Computed values

compound	symmetry	measured	method	volume [Å³/atom]
wurtzite cadmium oxide	-	CdO (Fm-3m): volume 12.94 Å³/atom (diffraction)	PBEsol	16
ScMg5Cu6	Cmmm, No. 65	-	r2SCAN	16
Ir4Si3As2Te3	Pc, No. 7	-	r²SCAN+rVV10	19
Ba3Pa2PuAs6	C2/m, No. 12	-	r²SCAN+rVV10	30
Hf3N	P6322, No. 182	-	LDA	16
chalcopyrite silver aluminum selenide	-	volume 23.83 Å³/atom (diffraction)	MS2	24
NbW6Al	R-3m, No. 166	-	MS1	16
Mg2La2CuAgP4	Cm, No. 8	-	r2SCAN	21
MgPdAu6	P-6m2, No. 187	-	r2SCAN	17
Sr2MgAu	R3m, No. 160	-	HSE06	38
ZrI5	P-1, No. 2	-	r²SCAN+rVV10	43
K4U3S10	I4mm, No. 107	-	r²SCAN+rVV10	28